cubic SnTe, under an applied pressure of 1.5 GPa by PBEsol -> longitudinal sound speed in the polycrystalline material 3.786 km s⁻¹, polycrystalline transverse sound velocity 2.178 km s⁻¹, Debye temperature (elastic) 231.4 K [experiment: SnTe (Fm-3m) at ambient pressure: longitudinal speed of sound = 3.23 km/s (298 K), transverse speed of sound = 1838 m/s, Debye temperature = 139 K (high-temperature constant value)]
B3PN2 (space group Imm2) by GFN1-xTB (tight binding) -> longitudinal sound speed in the polycrystalline material 13.35 km s⁻¹, polycrystalline transverse sound velocity 8.418 km s⁻¹, Debye temperature (elastic) 1392 K
zinc-blende ZnSe (space group F-43m), +3% biaxial strain in the (110) plane by PBEsol -> longitudinal sound speed in the polycrystalline material 4.223 km s⁻¹, polycrystalline transverse sound velocity 2.339 km s⁻¹, Debye temperature (elastic) 272.1 K [experiment: unstrained ZnSe (F-43m): longitudinal speed of sound = 4.27 km/s (298 K), transverse speed of sound = 2.46 km/s; unstrained ZnSe (cubic, F-43m): Debye temperature = 273 K (300 K)]
ordered Sr0.25Ca0.75Te (space group Pm-3m) by PBEsol -> longitudinal sound speed in the polycrystalline material 3.953 km s⁻¹, polycrystalline transverse sound velocity 2.305 km s⁻¹, Debye temperature (elastic) 238.6 K
zinc-blende GaAs (space group F-43m), uniaxial strain ε = -1.2% along [110] by PBEsol -> longitudinal sound speed in the polycrystalline material 4.935 km s⁻¹, polycrystalline transverse sound velocity 2.849 km s⁻¹, Debye temperature (elastic) 333.3 K [experiment: unstrained GaAs (F-43m): longitudinal speed of sound = 5.15 km/s (acoustic velocity for backward Brillouin scattering), transverse speed of sound = 3.35 km/s (300 K); unstrained GaAs (zincblende, F-43m): Debye temperature = 345 K (0 K, from elastic constants)]
NbRu2Al (space group Fm-3m) by PET-OMAD-S (machine-learned potential) -> longitudinal sound speed in the polycrystalline material 6.532 km s⁻¹, polycrystalline transverse sound velocity 3.674 km s⁻¹, Debye temperature (elastic) 500.9 K
zinc-blende AlAs (space group F-43m), uniaxial strain ε = -0.5% along [111] by PBEsol -> longitudinal sound speed in the polycrystalline material 5.824 km s⁻¹, polycrystalline transverse sound velocity 3.272 km s⁻¹, Debye temperature (elastic) 382.5 K [experiment: unstrained AlAs (F-43m): longitudinal speed of sound = 5.7 km/s (approximate, derived from GaAs/AlAs superlattice line frequencies with elastic model, along growth axis, Raman folded acoustic phonons); unstrained AlAs (sphalerite, F-43m): Debye temperature = 417 K]
alpha-GeTe (space group R3m), -0.8% biaxial strain in the (0001) plane by PBEsol -> longitudinal sound speed in the polycrystalline material 3.791 km s⁻¹, polycrystalline transverse sound velocity 2.336 km s⁻¹, Debye temperature (elastic) 259.1 K [experiment: unstrained GeTe (R3m): longitudinal speed of sound = 3.3 km/s (polycrystal, resonant ultrasound spectroscopy), transverse speed of sound = 1.74 km/s (polycrystal, 300 K, resonant ultrasound), Debye temperature = 166 K (calorimetric, low-temperature limit)]
MgZnO2 (space group P4/mmm), +1.5% shear strain between [001] and [100] by PBEsol -> longitudinal sound speed in the polycrystalline material 7.547 km s⁻¹, polycrystalline transverse sound velocity 4.258 km s⁻¹, Debye temperature (elastic) 664.9 K
CuAl3 (space group Pm-3m) by PET-OMAD-S (machine-learned potential) -> longitudinal sound speed in the polycrystalline material 5.638 km s⁻¹, polycrystalline transverse sound velocity 2.878 km s⁻¹, Debye temperature (elastic) 391.8 K
cubic antiperovskite Ca3NSb, uniaxial strain ε = +2.4% along [001] by PBEsol -> longitudinal sound speed in the polycrystalline material 5.794 km s⁻¹, polycrystalline transverse sound velocity 3.686 km s⁻¹, Debye temperature (elastic) 427.4 K
Cu3Au-type Pd3Sn by rev-vdW-DF2 -> longitudinal sound speed in the polycrystalline material 4.515 km s⁻¹, polycrystalline transverse sound velocity 2.256 km s⁻¹, Debye temperature (elastic) 295.3 K
CuRh (space group P4/mmm) by PBEsol -> longitudinal sound speed in the polycrystalline material 5.293 km s⁻¹, polycrystalline transverse sound velocity 2.437 km s⁻¹, Debye temperature (elastic) 351.3 K
CsHgBr3 (space group Pm-3m) by PBEsol -> longitudinal sound speed in the polycrystalline material 2.740 km s⁻¹, polycrystalline transverse sound velocity 1.320 km s⁻¹, Debye temperature (elastic) 136.4 K
ZrCu2Zn (space group Fm-3m) by PET-OMAD-S (machine-learned potential) -> longitudinal sound speed in the polycrystalline material 4.585 km s⁻¹, polycrystalline transverse sound velocity 2.033 km s⁻¹, Debye temperature (elastic) 281.1 K
zinc-blende InP (space group F-43m), +2% uniaxial strain along [111] by PBEsol -> longitudinal sound speed in the polycrystalline material 4.747 km s⁻¹, polycrystalline transverse sound velocity 2.611 km s⁻¹, Debye temperature (elastic) 294.0 K [experiment: unstrained InP (F-43m): longitudinal speed of sound = 5.13 km/s, Debye temperature = 425 K (quoted as acoustic-phonon Debye temperature, approximate); unstrained InP (zincblende, F-43m): transverse speed of sound = 3.1 km/s (300 K)]
Al3InSb4 (space group P-43m) by PBEsol -> longitudinal sound speed in the polycrystalline material 4.308 km s⁻¹, polycrystalline transverse sound velocity 2.382 km s⁻¹, Debye temperature (elastic) 252.8 K
ScAl2In (space group P4/mmm) by PBEsol -> longitudinal sound speed in the polycrystalline material 5.782 km s⁻¹, polycrystalline transverse sound velocity 3.465 km s⁻¹, Debye temperature (elastic) 431.5 K
rock-salt PbSe (space group Fm-3m), at 2 GPa by PET-OMAD-S (machine-learned potential) -> longitudinal sound speed in the polycrystalline material 3.171 km s⁻¹, polycrystalline transverse sound velocity 1.629 km s⁻¹, Debye temperature (elastic) 180.2 K [experiment: PbSe (Fm-3m) at ambient pressure: longitudinal speed of sound = 3200 m/s (300 K, ultrasonic pulse-echo); PbSe (NaCl type, Fm-3m) at ambient pressure: transverse speed of sound = 1760 m/s; PbSe (cubic, Fm-3m) at ambient pressure: Debye temperature = 138 K (single crystal)]
B2 CaCd (space group Pm-3m) by PET-MAD-S 1.6 (machine-learned potential) -> longitudinal sound speed in the polycrystalline material 3.671 km s⁻¹, polycrystalline transverse sound velocity 2.095 km s⁻¹, Debye temperature (elastic) 229.2 K
Laves phase KBi2 by PET-OMAD-S (machine-learned potential) -> longitudinal sound speed in the polycrystalline material 2.534 km s⁻¹, polycrystalline transverse sound velocity 1.284 km s⁻¹, Debye temperature (elastic) 131.0 K [experiment: Debye temperature = 123.4 K (single crystal, calorimetric, low-temperature specific heat)]
chalcopyrite-type LiPN2, uniaxial strain ε = +1% along [100] by PBEsol -> longitudinal sound speed in the polycrystalline material 9.519 km s⁻¹, polycrystalline transverse sound velocity 5.784 km s⁻¹, Debye temperature (elastic) 903.4 K
MgAgSn (space group F-43m) by PET-OMAD-S (machine-learned potential) -> longitudinal sound speed in the polycrystalline material 3.687 km s⁻¹, polycrystalline transverse sound velocity 1.722 km s⁻¹, Debye temperature (elastic) 205.0 K
2H-Si, uniaxial strain ε = +0.5% along [11-20] by PBEsol -> longitudinal sound speed in the polycrystalline material 8.644 km s⁻¹, polycrystalline transverse sound velocity 5.107 km s⁻¹, Debye temperature (elastic) 619.7 K [experiment: unstrained Si (Fd-3m): longitudinal speed of sound = 8490 m/s (typical value), transverse speed of sound = 5.35 km/s (298 K, isotropic average from elastic moduli), Debye temperature = 645 K (single crystal, 280 K)]
MgBNi3 (space group Pm-3m) by PET-OMAD-S (machine-learned potential) -> longitudinal sound speed in the polycrystalline material 6.158 km s⁻¹, polycrystalline transverse sound velocity 3.137 km s⁻¹, Debye temperature (elastic) 468.5 K
Nb3W (space group Fm-3m) by PBEsol -> longitudinal sound speed in the polycrystalline material 4.959 km s⁻¹, polycrystalline transverse sound velocity 2.047 km s⁻¹, Debye temperature (elastic) 268.7 K
YAg (space group Pm-3m) by PET-OMAD-S (machine-learned potential) -> longitudinal sound speed in the polycrystalline material 3.834 km s⁻¹, polycrystalline transverse sound velocity 1.971 km s⁻¹, Debye temperature (elastic) 231.2 K
B1 NaI, under an applied pressure of 1 GPa by PET-OMAD-S (machine-learned potential) -> longitudinal sound speed in the polycrystalline material 2.929 km s⁻¹, polycrystalline transverse sound velocity 1.606 km s⁻¹, Debye temperature (elastic) 169.4 K [experiment: NaI (Fm-3m) at ambient pressure: Debye temperature = 164 K (calorimetric, near 0 K, from T^3 law); NaI (NaCl structure, Fm-3m) at ambient pressure: longitudinal speed of sound = 2.731 km/s (polycrystal, derived from elastic constants and density, VRH average), transverse speed of sound = 1.518 km/s (polycrystal, derived from elastic constants and density, VRH average)]
Cu3Au-type HfRh3 by PET-OMAD-S (machine-learned potential) -> longitudinal sound speed in the polycrystalline material 5.170 km s⁻¹, polycrystalline transverse sound velocity 2.813 km s⁻¹, Debye temperature (elastic) 381.2 K [experiment: Debye temperature = 400 K (calorimetric, annealed 3 h at 1700 C)]
LiRhAl2 (space group Fm-3m) by PET-OMAD-S (machine-learned potential) -> longitudinal sound speed in the polycrystalline material 6.113 km s⁻¹, polycrystalline transverse sound velocity 3.306 km s⁻¹, Debye temperature (elastic) 463.1 K
GeC (space group R-3m), uniaxial strain ε = +1.2% along [0001] by PBEsol -> longitudinal sound speed in the polycrystalline material 7.621 km s⁻¹, polycrystalline transverse sound velocity 4.808 km s⁻¹, Debye temperature (elastic) 681.2 K
CsCl-type AlIr by PET-OMAD-S (machine-learned potential) -> longitudinal sound speed in the polycrystalline material 5.271 km s⁻¹, polycrystalline transverse sound velocity 2.888 km s⁻¹, Debye temperature (elastic) 404.1 K